Compound	Symmetry	Case	expt.	Functional	Cell volume per atom [Å³/atom]
NaVWCl6	P312	-	-	r2SCAN+U	26
MnP-type vanadium monosulfide	-	no spin	VS (Pnma): volume = 14.11 Å³/atom (diffraction)	r2SCAN+rVV10	13